Calculated properties

With r2SCAN+rVV10, we obtain for CoC2N2S2 (space group P-1) an average volume per atom of 15.2 A^3/atom. In the lab, CoC2N2S2 (C2/m) shows a volume of 16.55 Å³/atom (2 K, diffraction).

With DFT-r2SCAN, we obtain for Au7Ge (space group Fm-3m) a calculated band gap of 0.00 eV.

Calculations on a (221) slab of Hf3Zr6N (space group Cmc2_1) with DFT-r2SCAN yield a surface energy per unit area of 1.98 J/m2.

Calculations on BiGaCl4 (space group C2/c) with r2SCAN+rVV10 yield an occupation n_3p per Cl atom of 5.4 and a normalized first moment of the occupied Cl 3p projected density of states about the VBM of -2.43 eV.